Simulation summary

PET-MAD-S 1.6+D3(BJ) (machine-learned potential) run on WMoS4 in Cm, sheet, 1 layer finished: cleavage energy = 0.5 J/m²
LDA+SOC run on Al2CuRu in P4/mmm finished: density of states within about 0.2 eV of the Fermi level = 0.301 states/eV per atom, mean Fermi velocity = 6.574 10⁵ m/s
HSE run on Cr2Si4O11 in P1 finished: band gap by HSE06 = 5.33 eV
HSE run on ThLi2As2 in P-3m1 finished: formation energy = -1.2 eV per atom
GGA-PBEsol run on ordered Hg0.5Zn0.5Se in R3m (remark: without LO-TO splitting) finished: highest zone-center phonon frequency = 209 cm⁻¹
DD-r2SCANH with spin-orbit coupling run on InCsO2 in P6_3/mmc finished: excess of the least direct gap over the band gap by DD-r2SCANH = 0.00 eV
r²SCAN run on AlBeLuC2 in P3m1 finished: volume = 11 Å³ per atom
GGA-PBE run on AlRbF4 in I-42m finished: density = 2.45 g/cm³, energy above competing phases = 36 meV/atom, cohesive energy = 4.77 eV/atom
GGA-PBE run on tetragonal TiPbO3 in P4mm, -1.2% uniaxial strain along [100] finished: static dielectric constant = 32 [observed: unstrained TiPbO3 (P4mm): static permittivity 200 (ceramic, approximate)]
PET-OMAD-S (machine-learned potential) run on C15 Al2Ca finished: volume = 21 Å³ per atom [observed: volume 21.49 Å³/atom (diffraction)]
PBE+D3(BJ) run on LaOBiS2 in P4/nmm, sheet, 2 layers finished: cleavage energy = 0.7 J/m²
r²SCAN run on AgLiF6 in R-3 finished: net magnetic moment = 0.0 μB per atom
PET-OMAD-S (machine-learned potential) run on alpha-Sc finished: shear modulus (Hill average) = 25.23 GPa, Young's modulus (Hill average) = 64.49 GPa, elastic constant C11 = 81.87 GPa, elastic constant C12 = 30.79 GPa, elastic constant C13 = 32.77 GPa, elastic constant C33 = 78.96 GPa [observed: shear modulus 29.7 GPa (α), Young's modulus 74 GPa, C11 98.1 GPa (α, close-packed hexagonal, single crystal, 300 K), C12 45.7 GPa (α, hexagonal close-packed, single crystal, 293 K, adiabatic), C13 29.4 GPa (single crystal), C33 106.9 GPa (hcp, single crystal, 298 K)]
GGA-PBE run on L1₁-ordered CuPt finished: lowest optical phonon at the zone centre (negative if imaginary) = 100.8 cm⁻¹
GGA-PBEsol run on TlAuRb2 in Fm-3m finished: spin polarisation of the current, negative for the minority spin = 0.0 %
time-dependent LDA run on hexagonal OsB2 finished: main peak of electron energy loss by TDDFT = 28.6 eV
PET-OMAD-S (machine-learned potential) run on ZnNaSb in P4/nmm finished: volume = 24 Å³ per atom [observed: volume 24.61 Å³/atom (diffraction)]
r²SCAN run on CoCr3B2 in Fmm2 finished: density = 7.26 g/cm³, energy above competing phases = 94 meV/atom, cohesive energy = 4.78 eV/atom, states at Fermi level = 0.49 per eV per atom
r2SCAN+U+rVV10 run on VMnCsBr6 in P3m1 finished: density = 3.86 g/cm³, energy above competing phases = 47 meV/atom
r²SCAN run on BaRaI2F2 in P4mm finished: volume = 30 Å³ per atom
r2SCAN+U run on Mn8Sr8O21 in P2/m finished: net magnetic moment = 0.0 μB per atom
PET-OMat-S (machine-learned potential) run on ordered Sb2Se1.5Te1.5 (010) surface in C2/m, 4.1 Å film finished: surface energy = 0.1 J/m²
r²SCAN run on ZrCoBi in F-43m finished: density = 10.09 g/cm³, energy above competing phases = -94 meV/atom, cohesive energy = 4.65 eV/atom
r2SCAN+rVV10 run on Sn2P2S6 in P-1 finished: density = 3.37 g/cm³, energy above competing phases = 11 meV/atom, cohesive energy = 3.67 eV/atom [observed: Sn2P2S6 (monoclinic, second modification): density 3.6 g/cm³]
GGA-PBEsol run on Mo2WTa in Cmm2 finished: Poisson's ratio (Hill average) = 0.307, longitudinal speed of sound in a polycrystal = 5.467 km/s, transverse speed of sound in a polycrystal = 2.886 km/s, elastic Debye temperature = 381.9 K
GGA-PBEsol run on KN3 in R-3m finished: static dielectric constant = 4 [observed: KN3 (I4/mcm): static permittivity 6.9]
HSE run on AlBiY2O6 in Cmc2_1 finished: computed least direct gap = 4.63 eV
LDA run on chalcopyrite GaLiTe2 finished: formation energy = -0.6 eV per atom
PBEsol with the coupling to phonons run on In2MgTe3 in Immm finished: Sommerfeld coefficient γ = 6.26 mJ/(mol K²)
HSE run on InI in Fm-3m finished: computed least direct gap = 1.73 eV
r2SCAN+rVV10 run on AlBeF5 in Cc (remark: without LO-TO splitting) finished: highest zone-center phonon frequency = 863 cm⁻¹
r2SCAN+rVV10 run on BiTl2F5 in Amm2 finished: formation energy = -2.3 eV per atom